Simulation summary

Within HSE06+D3(BJ), Sb2Te3Se2 (space group Cm, No. 8) (remark: doubtful: the cell and its end members may not have kept one structure) is found to have a ΔE_mix vs. C2/m Sb2Te5 and C2/m Sb2Se5 of 27.75 meV/atom.
Within M06-SX, CuCr5Se8 (space group F-43m, No. 216) is found to have a magnetization M of 1.07 Bohr magnetons per atom.
Within r²SCAN+SOC, Co8Ge (space group I4/mmm, No. 139) is found to have an anisotropy constant K of -0.32 MJ/m³, an E_MAE of -0.025 meV per magnetic atom and a spin magnetization μ₀M of 1.63 T.
The (10-17) facet of Ti3Ru4Si (space group R-3m, No. 166) was studied in r2SCAN, where its γ_surf equals 3.02 J/m².
Within r2SCAN, Pr2Ni7 (space group R-3m) is found to have a praseodymium 5d occupation number per atom of 2.6, a centre of gravity of the occupied Pr 5d states with respect to the Fermi energy of -2.73 eV, a nickel 3d occupation number per atom of 8.8 and a centre of gravity of the occupied Ni 3d states with respect to the Fermi energy of -1.87 eV.
amorphous Sb22Ge15S63 was studied in r²SCAN+D3 (remark: a learned potential made the glass), where its per-atom formation energy equals -0.255 eV per atom.
K2CdPb (space group Cmcm, No. 63) was studied in HSE06, where its theoretical minimum direct band gap equals 0.43 eV.
HfPtGa (space group P-6m2, No. 187) was studied in r2SCAN, where its mean atomic volume equals 16.8 Å^3/atom.
Gd6BiO12 (space group R-3, No. 148) was studied in r2SCAN, where its g(E_F) equals 0.35 per eV per atom.
Within HISS+SOC, Mo3WO12 (space group P1) (+3% biaxial strain in the (001) plane) is found to have a theoretical smallest valence-to-conduction band gap at the same k-point of 3.471 eV, an E_strained − E_unstrained of -1.911 meV/atom and a mean in-plane normal stress in the tension-positive convention of -1.308 GPa.
Within r2SCAN, the (11-1) facet of CuInSeS (space group Cc, No. 9) (Se termination above In, from the bulk band edges) is found to have a surface ionization energy of 5.13 eV.
Ge2SiSe6 (space group C2/c, No. 15) was studied in r²SCAN+rVV10 shifted to the HSE06 gap, where its zero-frequency electronic refractive index equals 2.66, its electronic dielectric constant equals 7.07, its RI at 589 nm equals 3.00, its long-wavelength birefringence equals 0.130, its optical birefringence at 589 nm equals 0.196 and its absorption threshold for vertical transitions at α = 1 μm⁻¹ equals 2.26 eV.
A random alloy of (Sb0.625In0.375)2S3 (space group Pnma, No. 62) was studied in r²SCAN+rVV10 (remark: The cell didn't keep the structure that is given, since its atoms moved up to 1.2 Å from their sites, so its values are those of a distorted form), where its mean bond length d_av(Sb–S) equals 2.78 Å and its mean bond length d_av(In–S) equals 2.69 Å.
Within r2SCAN, AuV3O9 (space group C2/c, No. 15) is found to have a gold 5d occupation number per atom of 8.6, an occupied Au 5d band center relative to the valence band maximum of -3.24 eV, a vanadium 3d occupation number per atom of 2.9, an occupied V 3d band center relative to the valence band maximum of -3.34 eV, an oxygen 2p occupation number per atom of 4.7 and an occupied O 2p band center relative to the valence band maximum of -2.52 eV.
Within r²SCAN shifted to the HSE06 gap+SOC, Zr2Pd2AlBi (space group I-42d, No. 122) is found to have a theoretical onset–gap separation (E_onset − E_gap) of 0.25 eV, an absorption threshold for vertical transitions at α = 10 μm⁻¹ of 1.37 eV, a 589 nm absorption coefficient due to k-conserving transitions of 49 per μm and an ideal solar cell efficiency η (thickness L = 0.5 μm, direct absorption) of 18.5 %.
Within r²SCAN+U, Cu2NiO3 (space group Pmmn, No. 59) is found to have a Ni quadrupolar coupling magnitude of 15.7 MHz and a highest Ni NQR frequency of 7.89 MHz.
MgCd2Te3 (space group Cmc2_1, No. 36) was studied in TM, where its enthalpy of formation equals -0.50 eV per atom.
C at the N position in β-ZrNBr (growth conditions most conducive to defect formation) was studied in r²SCAN+rVV10 with HSE06 band edges (remark: further charges may be stable), where its energy of formation for net charge +3 with the electron chemical potential at the VBM equals -0.09 eV, its energy of formation for net charge +2 with the electron chemical potential at the VBM equals 0.16 eV, its energy of formation for net charge +1 with the electron chemical potential at the VBM equals 1.08 eV, its energy of formation for net charge 0 with the electron chemical potential at the VBM equals 1.94 eV and its energy of formation for net charge -1 with the electron chemical potential at the VBM equals 2.84 eV.
Within r2SCAN, Sr2InRhO6 (space group P2_1/c, No. 14) is found to have a hole mass along an axis tilted 22° from [101] of 6.7 m_0, an effective mass of holes in the b direction of 7.9 m_0 and a hole mass along an axis tilted 13° from [10−1] of 13 m_0.
Within r²SCAN+rVV10, α-Hg2MoO4 is found to have a nearest-neighbour bond length d(Mo–O) of 1.74 Å and a nearest-neighbour bond length d(Hg–O) of 2.16 Å.
Within GLLB-SC, BaPb2TeSe2 (space group P-3m1, No. 164) is found to have a theoretical ΔE_g (smallest vertical gap minus band gap, GLLB-SC) of 0.00 eV.
Within r2SCAN, YV4Fe8 (space group I4/mmm, No. 139) is found to have a local magnetic moment on Y of -0.32 Bohr magnetons and a local magnetic moment on V of -1.38 Bohr magnetons.
MgHf2MnIr2Al2 (space group P-4m2) was studied in r2SCAN, where its bare plasma frequency ω_pl equals 1.18 eV, its square root of the mean-square Fermi velocity equals 2.19 ×10⁵ m/s, its interconnect figure of merit ρλ equals 84.8 ×10⁻¹⁶ Ω m², its ω_p,min equals 0.90 eV, its largest principal plasma frequency equals 1.30 eV and its best-axis ρλ equals 73.0 ×10⁻¹⁶ Ω m².
Within r²SCAN's bands fitted to HSE06's (with spin-orbit coupling), BaTeS3 (space group Pnma, No. 62) is found to have a SOC-included HSE06 gap of the input bands of 2.63 eV.
Mn2Rh5GeB2 (space group P4/mbm, No. 127) was studied in r2SCAN, where its nearest-neighbour bond length d(Rh–B) equals 2.15 Å, its nearest-neighbour bond length d(Rh–Ge) equals 2.54 Å and its nearest-neighbour bond length d(Mn–B) equals 2.62 Å.
lead fluorapatite (Pb5(PO4)3F) was studied in r2SCAN, where its C11 equals 115 GPa, its C12 equals 52.1 GPa, its C13 equals 52.1 GPa, its C33 equals 118 GPa and its C44 equals 23.2 GPa.
Within r2SCAN, Nb2Fe (space group P4_2/mnm, No. 136) is found to have a mean atomic volume of 16.0 Å^3/atom.
Within r2SCAN, Zr3Sn (space group Pmmn, No. 59) is found to have a zirconium 4d occupation number per atom of 3.1, a centre of gravity of the occupied Zr 4d states with respect to the Fermi energy of -1.56 eV, a tin 5s occupation number per atom of 1.3, a centre of gravity of the occupied Sn 5s states with respect to the Fermi energy of -8.14 eV, a tin 5p occupation number per atom of 3.0 and a centre of gravity of the occupied Sn 5p states with respect to the Fermi energy of -3.02 eV.
vacancy-ordered double perovskite Cs2TeBr6 (space group Fm-3m, No. 225) was studied in RPBE, where its cell length a equals 11.944 Å. When it is measured, a = 10.869 Å (powder, synchrotron X-ray diffraction).
Within r2SCAN, pyrochlore Y2Ge2O7 (space group Fd-3m) is found to have a largest phonon frequency in the Brillouin zone of 777 1/cm, an arithmetic mean of the phonon frequencies of 388 1/cm, a Debye characteristic temperature from the first moment of the phonon spectrum of 743 K, a largest gap in the phonon spectrum of 0 1/cm, a zero-point energy of 72.1 meV/atom and a specific heat c_v at 298 K of 0.465 kJ/(kg K).
BaNi3 (space group R-3m) was studied in PET-OMat-S (machine-learned potential), where its mean atomic volume equals 19.7 Å^3/atom.
A Ga–B defect pair (Ga_As–B_Ga) in GaAs was studied in r2SCAN (remark: B_Ga–Ga_As can rearrange into a lower defect), where its donor level (+1/0) above E_v equals -0.02 eV and its acceptor level (0/−1) above E_v equals 0.30 eV.